SnO2 glass, nitrogen replacing oxygen / hybrid DFT (HSE06) (remark: this method missed its lab check; a learned potential made the glass; often inside a band) / σ[ε_vert(0→-1) − E_VBM] over sites 0.09 eV
Zr–Ti–O glass (18.3 at.% Zr, 15 at.% Ti and 66.7 at.% O) / r2SCAN+rVV10 (remark: a learned potential made the glass) / average Born effective charge of O -2.59 e / average Born effective charge of Ti 4.98 e / average Born effective charge of Zr 5.36 e
GaCrAsO6 [P42nm] / r2SCAN+U / number of 4s electrons per arsenic atom in filled states 0.7 / occupied As 4s band center relative to the valence band maximum -10.25 eV / number of 4p electrons per arsenic atom in filled states 1.2 / occupied As 4p band center relative to the valence band maximum -6.28 eV / number of 2p electrons per oxygen atom in filled states 4.9 / occupied O 2p band center relative to the valence band maximum -3.47 eV
zirconium pentatelluride [Cmcm, no. 63] / revPBE0 / computed electronic band gap 0.53 eV [lab value: band gap = 0.01 eV (orthorhombic Cmcm, single crystal, 2 K, magneto-optical transmission)]